DFT results

[r2SCAN] Er2Mo2C3 in C2/m: volume = 14 Å³/atom [experiment: volume 14.35 Å³/atom (diffraction)]
[r2SCAN+rVV10 with dielectric-dependent hybrid r2SCAN band edges] ZnGeAs2 (110) [I-42d]/CdSnP2 (110) [I-42d] stack (remark: not checked against measurements): hole barrier from ZnGeAs2 into CdSnP2 = 0.43 eV, electron barrier from CdSnP2 into ZnGeAs2 = 0.12 eV
[r2SCAN+rVV10 with HSE06 band edges] CaMnO3 (001) [Pnma]/CaCN2 (01-12) [R-3m] stack: hole barrier from CaMnO3 into CaCN2 = -1.51 eV, electron barrier from CaCN2 into CaMnO3 = -4.46 eV
[r2SCAN] LaMg4Ni2 in P42/mnm: N(E_F) = 0.50 per eV per atom
[r2SCAN+SOC] ScCoH3 in #63: orbital moment μ_L of Co with magnetisation parallel to [1 0 0] = 0.027 Bohr magnetons, Co orbital moment for magnetization along the c axis = 0.036 Bohr magnetons
[r2SCAN+rVV10] Ca6As3P in #14, (001)-oriented surface, top layer half a layer of Ca2As2, then 2 Ca, AsP, 2 Ca and Ca2As2: outward displacement of the outermost As atoms relative to the slab centre = -0.42 Å, outward displacement of the outermost Ca atoms relative to the slab centre = -0.09 Å
[r2SCAN+rVV10 and r2SCAN] As2TeSe2 in #160: dimensionless Fröhlich hole–phonon coupling constant = 0.493, stabilisation energy of the hole polaron = 9.3 meV, polaron effective mass m_p* (holes) = 0.32 m0, effective LO phonon energy ħω_LO = 19 meV
[r2SCAN+rVV10 with HSE06 band edges] LiInSe2 in #33, Ni incorporated on the Li sublattice (remark: further charges may be stable): (0/+1) charge transition level above the VBM = 1.44 eV, donor ionization energy (0/+1) = 1.21 eV, acceptor ionization energy (−1/0) = 2.62 eV, (−1/0) charge transition level below the CBM = 0.03 eV
[r2SCAN] Ni4PdAlP in #123: ħω_p = 3.17 eV, root mean square (RMS) electron velocity on the Fermi surface = 5.43 ×10⁵ m/s, ρλ = 28.4 ×10⁻¹⁶ Ω m², lowest free-carrier plasma energy = 2.96 eV, ω_p,max = 3.56 eV, figure of merit ρλ along the optimal transport axis = 21.5 ×10⁻¹⁶ Ω m²
[r2SCAN] La2ScRh4As3 in #115: formation energy from the elements = -1.1 eV per atom
[r2SCAN] Cr4Mg in I4/m (remark: without LO-TO splitting): highest phonon wavenumber at q = 0 (without LO–TO splitting) = 391 cm-1
[r2SCAN+rVV10] Ta2Sb5S12 in C2/m (remark: metallic, and in good metals electrons carry most of the heat): Pugh's ratio B/G = 2.48, longitudinal speed of sound = 3.00 km s⁻¹, speed of sound (transverse waves) = 1.54 km s⁻¹, Debye-averaged speed of sound = 1.72 km s⁻¹, θ_D = 179 K, κ_min = 0.41 W/(m·K)
[r2SCAN] Ca2Al(SO4)2ClF2·4H2O in I4/m: root-mean-square displacement of F along one axis at 0 K = 0.067 Å
[revPBE] CsLu7S11 in #64: cell length a = 15.567 Å, lattice parameter b = 13.540 Å, c-axis length = 19.064 Å [experiment: a = 15.228, b = 13.357, c = 18.777 Å (293 K, diffraction, on the paper's own axes)]
[r2SCAN] Lu2Zr2O7 in #38: volume = 12 Å³/atom
[r2SCAN+SOC] Sr3Se2S in #71: spin-orbit splitting energy Δ_0 of the valence band = 0.32 eV, SOC-induced valence-band spin splitting = 0.00 meV, valence-band linear Rashba/Dresselhaus spin-splitting coefficient = 0.00 eV Å, spin splitting Δ_CB = 0.00 meV, CB spin-splitting coefficient α = 0.00 eV Å